Simulation summary

DFT-PBEsol gives GaSnBi (space group No. 107) (under biaxial strain of +0.5% in the (100) plane) a density of states within about 0.2 eV of the Fermi energy of 0.505 states/eV per atom, a ⟨v_F⟩ of 11.15 10⁵ m/s, an energy relative to the unstrained structure of 0.159 meV per atom and an avg. in-plane stress (+ = tension) of 0.271 GPa.
r²SCAN+rVV10 predicts that BaAg2Se2 (space group P-3m1) has a basal-plane hole effective mass of 0.53 m_0 and a m*_h,∥c of 1.0 m_0.
DFT-r2SCAN gives Li₆NpO₆ (space group No. 166) a ΔE_f of -2.50 eV per atom.
r²SCAN+rVV10 and r²SCAN predicts that ZrGeTe₄ (space group No. 36) (remark: signs depend on the cell's orientation) has a piezoelectric constant e15 of 0.11 C/m2, a piezoelectric constant e24 of 0.24 C/m2, a piezoelectric constant e31 of -0.09 C/m2, a piezoelectric constant e32 of 0.22 C/m2 and a piezoelectric constant e33 of 0.23 C/m2.
DFT-r2SCAN predicts that InAlP₂(001) with a Sc₅Sn₃ overlayer has an interface energy E_int of -0.82 J/m².
DFT-r2SCAN gives Gd₂Cu₂Tl (space group No. 65) a real relative permittivity (n² − k²) at 633 nm of -1.7 and an ε_2 at 633 nm of 14.
r²SCAN+D4 gives SrCd₂O₃ (space group No. 71) a lowest Γ-point phonon frequency excluding acoustic modes (imaginary reported as negative) of -126.6 cm-1.
As measured, unstrained SiO2 (P42/mnm) has a highest zone-centre phonon of 966.2 cm⁻¹ (Raman). DFT-r2SCAN predicts that SiO₂ (space group No. 5) (-1.5% axial strain in the [100] direction) (remark: without LO-TO splitting) has an ω_max(Γ) of 1212 cm-1.
r²SCAN+rVV10 predicts that cubic KMgF₃(100)/cubic CaO(100) has an interfacial work of separation of 0.594 J/m², a shortest interatomic distance across the interface of 2.02 Å and an interface dipole (ID) of 0.352 eV.
DFT-HSE06 predicts that Cs₃Au₃Bi₂ (space group No. 64) has a calculated bandgap of 1.52 eV.
r²SCAN+U predicts that LaCuMgFeO₆ (space group No. 7) has a zz component of the Fe electric-field-gradient tensor in its principal axis system of -5.30 ×10²¹ V/m² and a η_Q(Fe) of 0.09.
DFT-r2SCAN predicts that Pd₂₁Ge₈ (space group No. 88) (remark: without LO-TO splitting) has an ω_max(Γ) of 244 cm-1.
DFT-r2SCAN predicts that PbHoCuSe₃ (space group No. 62) has an atomic volume of 24.1 A^3/atom.
r²SCAN+rVV10 gives Ag2ZnSnS3 (space group P4/nmm) a density ρ of 5.52 g/cc, a decomposition energy (negative if stable) of 216 meV per atom, an atomisation energy per atom of 3.25 eV per atom and a N(E_F) of 0.08 per eV per atom.
DFT-PBEsol predicts that AgGa₇ (space group No. 225) has a lattice parameter a of 8.227 Å.
DFT-r2SCAN gives Pd₄Pt₂Ag (space group No. 166) an ω_p of 6.30 eV, a v_F,rms of 4.11 ×10⁵ m/s, a product of electrical resistivity ρ and carrier mean free path λ of 6.87 ×10⁻¹⁶ Ω m², a minimum plasma energy ħω_p of 5.00 eV, a largest principal value of ω_p of 6.85 eV and a ρλ along the most favorable axis of 5.49 ×10⁻¹⁶ Ω m².
DFT-HSE06 gives CsTiVF₆ (space group No. 74) a calculated bandgap of 1.71 eV.
DFT-r2SCAN gives Ca4IrIn (space group P-1) an average QTAIM charge of Ca of 1.23 e, an average QTAIM charge of Ir of -2.23 e and an average QTAIM charge of In of -2.69 e.
DFT-r2SCAN predicts that Gd₃ScO₆ (space group No. 36) has an energy separation to the next valence band of the same spin of 0.00 eV.
DFT-r2SCAN predicts that NaPuBe₂H₈ (space group No. 147) has a Pu-projected spin moment magnitude from a calculation with spin-orbit coupling of 4.18 Bohr magnetons and a total spin magnetization with SOC of 4.88 μB per formula unit.
r²SCAN+rVV10 and r²SCAN predicts that In₂HfF₆ (space group No. 164) has a Fröhlich coupling constant α for electrons of 4.26, an electron polaron binding energy E_p of 147 meV, a polaron-renormalized electron effective mass of 1.6 m_0, a hole Fröhlich coupling constant of 10.9 and an averaged LO-phonon energy E_LO of 32 meV.
DFT-r2SCAN gives Cs₂AgZn₂F₇ (space group No. 139) a m_e* of 0.63 m_0.
DFT-r2SCAN predicts that Ca₄PdAgAu₂ (space group No. 166) has a spectral width of the indefinite-permittivity range of 0.00 eV and an interband ε_2 averaged over 800–2500 nm of 7.7.
DFT-r2SCAN gives LaYNi₄Sn₂ (space group No. 187) a real relative permittivity (n² − k²) at 633 nm of -2.0 and an ε_2 at 633 nm of 14.
PET-MAD-S 1.6 (machine-learned potential) predicts that BeZn₃Se₄ (space group No. 121) has a lowest Γ-point phonon frequency excluding acoustic modes (imaginary reported as negative) of 82.23 cm-1.
PET-OMat-S (machine-learned potential) predicts that FeMo5Ge2 (space group P-4m2) has an incompressibility of 220 GPa.
DFT-r2SCAN predicts that SrMg₂Au₂Zn₂ (space group No. 166) has an interband part of Im ε(ω) at a photon energy of 0.5 eV of 58, an interband part of Im ε(ω) at a photon energy of 0.75 eV of 29, an interband part of Im ε(ω) at a photon energy of 1 eV of 23, an interband part of Im ε(ω) at a photon energy of 1.25 eV of 25, an interband part of Im ε(ω) at a photon energy of 1.5 eV of 12 and an interband part of Im ε(ω) at a photon energy of 2 eV of 6.6.
DFT-r2SCAN predicts that Y₅Pd₄Al (space group No. 123) has a zz component of the Al electric-field-gradient tensor in its principal axis system of -1.32 ×10²¹ V/m², a η_Q(Al) of 0.00, a magnitude of the Al quadrupole coupling constant of 4.66 MHz and a highest Al NQR frequency of 1.40 MHz.
r²SCAN+rVV10 gives Ga(NH3)F3 (space group Aem2) an axial strain ε_a (%) at a volume strain of 1% of 0.19, a percent change in lattice parameter b per 1% change in volume of 0.15 and a relative change in cell parameter c (%) for a relative volume change of 1% of 0.66.
RPBE gives NbPd₆Ag (space group No. 65) (remark: −0.46 eV on another face) a RPBE ΔE_ads(*H) of -0.20 eV.
r²SCAN+rVV10 predicts that Au(001) on La2SiO5(100) (X1 oxyorthosilicate structure) has an interfacial distance of 2.46 Å.
r²SCAN+SOC predicts that electrons in fergusonite LuNbO4 (space group C2/c) has a maximum power factor per unit relaxation time (PF/τ) at 300 K of 21 ×10¹⁰ W/(m K² s), a maximum power factor per unit relaxation time (PF/τ) at 600 K of 36 ×10¹⁰ W/(m K² s) and a maximum power factor per unit relaxation time (PF/τ) at 900 K of 39 ×10¹⁰ W/(m K² s).